{"formula": "Li₂MgSi", "sg": "P6₃mc", "xc": "LDA", "density [g/cm3]": 1.70, "density of states at the Fermi level [per eV per atom]": 0.09}
{"formula": "MgB8O6", "sg": "R-3m", "xc": "r2SCAN", "density [g/cm3]": 2.53, "E_compound − E_competing phases [meV/atom]": 260, "cohesive energy (E_coh) [eV per atom]": 6.20}
{"formula": "GaGeBO₄", "sg": "Pnma", "case": "temperature: 300", "xc": "Boltzmann equation in PET-MAD, on a structure that the potential relaxed and DFT didn't", "off-diagonal share of the lattice thermal conductivity at room temperature in an MLIP-based BTE calculation [%]": 6, "fraction of the scattering of heat-carrying phonons arising from four-phonon (4ph) processes at room temperature in a Boltzmann transport calculation with a machine learning interatomic potential (MLIP) [%]": 4, "MLIP-BTE mean free path Λ50 at 50% thermal conductivity accumulation at room temperature [nm]": 39.5}
{"formula": "ThGeTeO₇", "sg": "R3m", "case": "treated as non-magnetic", "xc": "r2SCAN", "density [g/cm3]": 3.75, "cohesive energy (E_coh) [eV per atom]": 5.18}
{"formula": "TiTa₂VC₄", "sg": "P4/mmm", "xc": "PBE", "N(E) within ~0.2 eV of EF [states/eV per atom]": 0.413}
{"formula": "AlBN₂", "sg": "R3m", "case": "+1.6% biaxial strain in (0001), no Poisson relaxation", "xc": "PBEsol", "E_strained − E_unstrained [meV/atom]": 7.545, "mean in-plane stress σ∥ (positive = tensile) [GPa]": 9.020}
{"formula": "Ba2LaN2", "sg": "R-3m", "xc": "rev-vdW-DF2", "energy barrier for interlayer sliding [meV/Å^2]": 0.08, "energy barrier for interlayer sliding at the more resistant gap if two exist [meV/Å^2]": 0.08}
{"formula": "BaCaPt", "sg": "Pnma", "case": "treated as non-magnetic", "xc": "r2SCAN", "average volume per atom [Å³/atom]": 34.0}
{"formula": "LiHfRh₂", "sg": "Fm-3m", "xc": "r²SCAN, for the best-conducting or the mean polarisation", "photon energy at which the imaginary part of the interband dielectric function reaches 1 (highest-conductivity polarization or polarization average) [eV]": 0.37}
{"formula": "Co₂Ge₃Se₄S₄", "sg": "I-4", "xc": "r2SCAN", "formation energy per atom [eV per atom]": -0.34}
{"formula": "AlGaSb₂", "sg": "P-4m2", "xc": "PET-OMAD-S (machine-learned potential)", "bulk modulus [GPa]": 48}
{"formula": "MgRuO₄", "sg": "I4₁md", "xc": "r2SCAN", "remark": "the magnetic order is undecided", "largest atomic magnetic moment [Bohr magnetons]": 0.90, "volume magnetization μ0M [T]": 0.36, "Fermi-level spin polarization magnitude [%]": 100, "magnetic energy difference ΔE = E_other − EFM (lowest-energy other order) [meV per magnetic atom]": 0.3}
{"formula": "CaFeO2", "sg": "P-421m", "xc": "r2SCAN", "total magnetic moment per atom [μ_B/atom]": 0.00}
{"formula": "Pu₂MgB₂", "sg": "P-3m1", "xc": "PBE", "largest atomic magnetic moment [Bohr magnetons]": 4.85, "volume magnetization μ0M [T]": 0.00, "Fermi-level spin polarization magnitude [%]": 0.0, "magnetic energy difference ΔE = E_other − EFM (lowest-energy other order) [meV per magnetic atom]": -165}
{"formula": "Cs₂NaBr₃", "sg": "P-3m1", "xc": "PBEsol", "lowest zone-center optical phonon frequency (negative if imaginary) [cm⁻¹]": 38.84, "mean electronic dielectric constant ε∞": 2.802}
{"formula": "Rb2NaAu3Bi2", "sg": "C2/m", "xc": "r²SCAN+rVV10", "density [g/cm3]": 8.33, "E_compound − E_competing phases [meV/atom]": 13, "cohesive energy (E_coh) [eV per atom]": 2.79}
{"formula": "Li₂ZrN₂ (lithium zirconium nitride)", "sg": "P-3m1", "case": "(0001) biaxial strain, ε = +1.6%", "xc": "r2SCAN", "directionally averaged hole effective mass (harmonic mean) [m_e]": 0.515, "E_strained − E_unstrained [meV/atom]": 6.362, "mean in-plane stress σ∥ (positive = tensile) [GPa]": 6.377}
{"formula": "RbVBr3", "sg": "P63/mmc", "case": "transition: Néel", "xc": "r²SCAN+rVV10 fit to orders", "θCW (fit to energies of magnetic configurations) [K]": -599}
{"formula": "Zn₃CdTe₂Se₂", "sg": "Cmm2", "xc": "optB88-vdW", "remark": "doubtful: it includes the strain energy of another functional's geometry", "formation energy per atom [eV per atom]": -0.58}
{"formula": "Li₂MnO₃", "sg": "P31m", "experiment": "Li2MnO3 (C2/m): formation enthalpy = -1230 kJ/mol (powder, quoted experimental value)", "xc": "r²SCAN+U", "formation energy per atom [eV per atom]": -2.14}
{"formula": "TiAl₂", "case": "slab model of the (010) surface, about 12 Å thick, with silicon in place of the outermost aluminum", "xc": "PBEsol", "vacuum work function [eV]": 3.97}
{"formula": "CaOsSi₃", "sg": "I4mm", "xc": "PBEsol, quasi-harmonic to first order", "orientationally averaged linear TEC α at room temperature (GGA-PBEsol) [ppm/K]": 10.0, "mean linear CTE (300–1000 K, PBEsol) [ppm/K]": 11.0, "mode-averaged Grüneisen parameter at room temperature calculated with the PBEsol functional": 1.50, "thermal pressure coefficient αK_T at room temperature (PBEsol) [MPa/K]": 3.27}
{"formula": "ZrTe (zirconium monotelluride)", "sg": "P-6m2", "xc": "PET-OMAD, quasi-harmonic to first order (on a structure that the potential relaxed and DFT didn't)", "mean linear thermal expansivity at room temperature calculated with a machine-learned force field (MLFF) [ppm/K]": 9.3, "Grüneisen parameter γ at room temperature (MLIP)": 1.57, "linear thermal expansion coefficient along the a axis at room temperature from a machine-learning potential [ppm/K]": 9.1, "coefficient of thermal expansion in the b direction at room temperature calculated with a machine learning interatomic potential [ppm/K]": 9.1, "linear thermal expansion coefficient αc at room temperature calculated with a machine learning interatomic potential [ppm/K]": 9.6}
{"formula": "TiFe₆Ga₂Ge₄", "sg": "P6/mmm", "xc": "r2SCAN", "total magnetic moment per atom [μ_B/atom]": 0.00}
{"formula": "LuNiCdIn₄", "sg": "P4/mmm", "xc": "r2SCAN", "total magnetic moment per atom [μ_B/atom]": 0.00}
{"formula": "Mg₃Sn", "sg": "I4/mmm", "xc": "r2SCAN", "flat-surface solar absorptance [%]": 24, "quasi-static Q_LSPR (−ε1/ε2) at 300 nm": 2.77, "R at 300 nm [%]": 82, "visible light transmittance of a film 10 nm thick [%]": 12, "difference in %R between polarizations (λ = 300 nm) [points]": 2}
{"formula": "Mg5HgIn3Al", "sg": "P4mm", "xc": "r²SCAN, for the best-conducting or the mean polarisation", "first plasmon energy Ep (best-conducting or mean polarisation) [eV]": 12.09}
{"formula": "CsCrF₆", "sg": "R-3", "xc": "r²SCAN+rVV10", "average volume per atom [Å³/atom]": 15.9}
{"formula": "LiAsF6", "sg": "R-3", "xc": "PBEsol", "remark": "doubtful: two programs disagree under PBEsol", "average volume per atom [Å³/atom]": 12.0}
{"formula": "BiSbTe3", "sg": "R3m", "case": "sheet, 1 layer", "xc": "PBE+D3(BJ)", "cleavage energy [J/m2]": 0.49}
{"formula": "TlBiSF₂", "sg": "P3m1", "xc": "r²SCAN with spin-orbit coupling", "single-axis share of the spin texture at the conduction band minimum in r²SCAN [%]": 50, "CB-edge spin splitting Δc from r2SCAN [meV]": 89, "spin splitting at the top of the valence band with the r2SCAN meta-GGA [meV]": 40, "αR (CBM, r2SCAN) [eV Å]": 0.84, "r2SCAN VBM valley splitting [meV]": 0.000}
{"formula": "BCl₃ (boron trichloride)", "sg": "P6₃/m", "xc": "LDA", "TDDFT absorption depth at 30.4 nm [nm]": 299.2, "TDDFT absorption depth at 58.4 nm [nm]": 11.5, "R(30.4 nm) from TDDFT [%]": 0.25, "R(58.4 nm) from TDDFT [%]": 7.4, "ratio of the absorption depth at 30.4 nm to that at 58.4 nm": 26.1}